Calculated properties

orthorhombic Fe1 Hf2 Pb1 (#63)
functional: PBEsol+DMFT
γ: 17.020 mJ/(mol K²)

PrFeSi (P4/nmm), (100) surface, 4.0 Å film
functional: PBEsol+DMFT
γ: 21.882 mJ/(mol K²)

trigonal Ag1 Cl6 Na1 Rh1 (#163)
functional: r²SCAN
distance to the convex hull: 60 meV atom⁻¹
E_coh: 2.88 eV atom⁻¹
DOS(E_F): 0.51 per eV per atom
unrenormalised electronic heat capacity coefficient: 10.80 mJ/(mol K²)
density ρ: 3.65 g/cm³

hexagonal Nd1 Rh1 Sn1 (#189)
functional: r²SCAN
remark: 4f levels left out
distance to the convex hull: 0.0 meV atom⁻¹
DOS(E_F): 0.79 per eV per atom
unrenormalised electronic heat capacity coefficient: 5.58 mJ/(mol K²)
density ρ: 9.11 g/cm³
ΔH_f (incl. SOC): -0.908 eV atom⁻¹

ScPdAs (F-43m)
functional: PET-OMAD-S (machine-learned potential)
lowest optical phonon frequency at Γ (imaginary shown as negative): 175.4 cm-1
α_V/3 (300 K): 11.02 ×10⁻⁶ K⁻¹
average Grüneisen parameter at 300 K: 1.838
constant-pressure heat capacity at 300 K: 71.61 J/(mol K)
entropy at 298.15 K: 98.01 J/(mol K)

cubic Cr6 N2 Pd1 Pt1 (#225)
functional: PBEsol+DMFT
γ: 75.39 mJ/(mol K²)

orthorhombic Cu4 F7 Tl1 (#71)
functional: r²SCAN
distance to the convex hull: 99 meV atom⁻¹
E_coh: 3.60 eV atom⁻¹
DOS(E_F): 0.39 per eV per atom
unrenormalised electronic heat capacity coefficient: 11.0 mJ/(mol K²)
density ρ: 6.13 g/cm³
ΔH_f (incl. SOC): -1.596 eV atom⁻¹

trigonal Ca2 F2 Na5 S1 (#164)
functional: r²SCAN, harmonic
band-edge frequency ratio f_upper/f_lower of the first phononic bandgap calculated with r2SCAN (1 if no gap exists): 1
r2SCAN zero-point vibrational energy: 28.2 meV atom⁻¹
r2SCAN vibrational entropy at 298 K: 365 J/(mol K)

tetragonal Ag3 Sn1 (#139)
functional: r²SCAN
distance to the convex hull: 42 meV atom⁻¹
E_coh: 2.93 eV atom⁻¹
DOS(E_F): 0.30 per eV per atom
unrenormalised electronic heat capacity coefficient: 2.84 mJ/(mol K²)
density ρ: 9.73 g/cm³
ΔH_f (incl. SOC): 0.044 eV atom⁻¹
measured: Ag3 Sn1 (Cu3Ti type (oP8), Pmmn): density 9.93 g/cm³; Ag3 Sn1 (Pmmn): formation enthalpy -18.8 kJ/mol (extrapolated from measurements at 327 to 427 K, at 298 K, by electromotive force measurements)

orthorhombic Ba1 Cu1 O3 Sr1 (#47), 1 + 1 superlattice
functional: PBEsol+DMFT
γ: 3.378 mJ/(mol K²)

triclinic Ag2 Ca1 F8 Zn1 (#2)
functional: r²SCAN
vibrational entropy at 50 K: 37 J/(mol K)
vibrational entropy at 100 K: 110 J/(mol K)
vibrational entropy at 200 K: 245 J/(mol K)
vibrational entropy at 298 K: 344 J/(mol K)
vibrational entropy at 600 K: 540 J/(mol K)
vibrational entropy at 1000 K: 690 J/(mol K)

hexagonal B1 Mn6 Si2 (#189)
functional: r²SCAN
vibrational entropy at 50 K: 7.2 J/(mol K)
vibrational entropy at 100 K: 42.3 J/(mol K)
vibrational entropy at 200 K: 130.5 J/(mol K)
vibrational entropy at 298 K: 202.5 J/(mol K)
vibrational entropy at 600 K: 347.4 J/(mol K)
vibrational entropy at 1000 K: 459.0 J/(mol K)

tetragonal Pd1 Ti8 Zn3 (#123)
functional: r²SCAN
distance to the convex hull: 0.0 meV atom⁻¹
E_coh: 4.08 eV atom⁻¹
DOS(E_F): 0.78 per eV per atom
unrenormalised electronic heat capacity coefficient: 22.2 mJ/(mol K²)
density ρ: 5.91 g/cm³

orthorhombic Cu1 Rh1 Zn6 (#25)
functional: r²SCAN
distance to the convex hull: 32 meV atom⁻¹
E_coh: 2.49 eV atom⁻¹
DOS(E_F): 0.27 per eV per atom
unrenormalised electronic heat capacity coefficient: 5.12 mJ/(mol K²)
density ρ: 8.70 g/cm³

perovskite Ti3AlC
functional: PBEsol+DMFT
γ: 7.590 mJ/(mol K²)

tetragonal Ga1 Mg3 Pt4 (#139)
functional: r²SCAN
distance to the convex hull: 0.0 meV atom⁻¹
E_coh: 4.71 eV atom⁻¹
DOS(E_F): 0.19 per eV per atom
unrenormalised electronic heat capacity coefficient: 3.52 mJ/(mol K²)
density ρ: 12.61 g/cm³
ΔH_f (incl. SOC): -0.838 eV atom⁻¹

monoclinic Ag4 Au1 Pd1 (#12)
functional: r²SCAN
distance to the convex hull: 0.0 meV atom⁻¹
E_coh: 3.25 eV atom⁻¹
DOS(E_F): 0.25 per eV per atom
unrenormalised electronic heat capacity coefficient: 3.54 mJ/(mol K²)
density ρ: 12.06 g/cm³
ΔH_f (incl. SOC): -0.085 eV atom⁻¹

tetragonal Co1 Hf2 (#140)
functional: PBEsol+DMFT
γ: 8.484 mJ/(mol K²)

monoclinic Ag1 As1 O6 V1 (#15)
functional: r²SCAN
vibrational entropy at 50 K: 11.7 J/(mol K)
vibrational entropy at 100 K: 39.6 J/(mol K)
vibrational entropy at 200 K: 102.6 J/(mol K)
vibrational entropy at 298 K: 160.2 J/(mol K)
vibrational entropy at 600 K: 290.7 J/(mol K)
vibrational entropy at 1000 K: 399.6 J/(mol K)

tetragonal Ag8 Ni1 (#139)
functional: PBEsol+DMFT
γ: 10.233 mJ/(mol K²)

monoclinic Ag2 Ga6 Mg1 (#14)
functional: r²SCAN
distance to the convex hull: 107 meV atom⁻¹
E_coh: 2.67 eV atom⁻¹
DOS(E_F): 0.32 per eV per atom
unrenormalised electronic heat capacity coefficient: 6.75 mJ/(mol K²)
density ρ: 6.54 g/cm³

monoclinic Ge1 O6 Se2 (#14)
functional: r²SCAN
vibrational entropy at 50 K: 11.7 J/(mol K)
vibrational entropy at 100 K: 41.4 J/(mol K)
vibrational entropy at 200 K: 106.2 J/(mol K)
vibrational entropy at 298 K: 163.8 J/(mol K)
vibrational entropy at 600 K: 292.5 J/(mol K)
vibrational entropy at 1000 K: 400.5 J/(mol K)

tetragonal As1 Np1 P1 (#129)
functional: r²SCAN
distance to the convex hull: 43 meV atom⁻¹
E_coh: 4.53 eV atom⁻¹
DOS(E_F): 0.49 per eV per atom
unrenormalised electronic heat capacity coefficient: 3.45 mJ/(mol K²)
density ρ: 9.18 g/cm³
ΔH_f (incl. SOC): -0.989 eV atom⁻¹

orthorhombic Ir2 Ta1 W1 (#47)
functional: r²SCAN
distance to the convex hull: 73 meV atom⁻¹
E_coh: 8.01 eV atom⁻¹
DOS(E_F): 0.60 per eV per atom
unrenormalised electronic heat capacity coefficient: 5.68 mJ/(mol K²)
density ρ: 20.28 g/cm³
ΔH_f (incl. SOC): -0.466 eV atom⁻¹

orthorhombic Ba1 Se4 Y2 (#62)
functional: r²SCAN+rVV10, harmonic
maximum phonon frequency (dispersion-corrected r2SCAN): 247 cm-1
r2SCAN vibrational entropy at 298 K: 273.7 J/(mol K)
r2SCAN imaginary soft-mode frequency (most negative value, 0 if none): 0 cm-1

LaAl3Ge (I4mm)
functional: r²SCAN
distance to the convex hull: 56 meV atom⁻¹
E_coh: 4.14 eV atom⁻¹
DOS(E_F): 0.32 per eV per atom
unrenormalised electronic heat capacity coefficient: 3.80 mJ/(mol K²)
density ρ: 4.69 g/cm³

full-Heusler Cu2MnIn
functional: r²SCAN, quasi-harmonic to first order, at constant pressure, with the electrons' part, if any
constant-pressure heat capacity C_p at 300 K computed with the r2SCAN functional: 100.4 J/(mol K)

Sr2YAu2 (P4/mbm)
functional: r²SCAN
distance to the convex hull: 98 meV atom⁻¹
E_coh: 3.55 eV atom⁻¹
DOS(E_F): 0.65 per eV per atom
unrenormalised electronic heat capacity coefficient: 7.70 mJ/(mol K²)
density ρ: 7.34 g/cm³
ΔH_f (incl. SOC): -0.650 eV atom⁻¹

monoclinic Ga1 Ni2 S3 (#9), (010) facet, 5.4 Å film
functional: PBEsol+DMFT
γ: 29.748 mJ/(mol K²)

hexagonal Ca1 Si1 Sr1 (#189)
functional: r²SCAN
distance to the convex hull: 41 meV atom⁻¹
E_coh: 3.35 eV atom⁻¹
DOS(E_F): 0.006 per eV per atom
unrenormalised electronic heat capacity coefficient: 0.045 mJ/(mol K²)
density ρ: 2.84 g/cm³

Mg12Ga6Sn (R-3)
functional: r²SCAN
distance to the convex hull: 93 meV atom⁻¹
E_coh: 2.23 eV atom⁻¹
DOS(E_F): 0.35 per eV per atom
unrenormalised electronic heat capacity coefficient: 15.6 mJ/(mol K²)
density ρ: 3.61 g/cm³
ΔH_f (incl. SOC): -0.081 eV atom⁻¹

tetragonal Mg2 Sr3 Zn1 (#123)
functional: r²SCAN
distance to the convex hull: 42 meV atom⁻¹
E_coh: 1.79 eV atom⁻¹
DOS(E_F): 0.79 per eV per atom
unrenormalised electronic heat capacity coefficient: 11.16 mJ/(mol K²)
density ρ: 3.05 g/cm³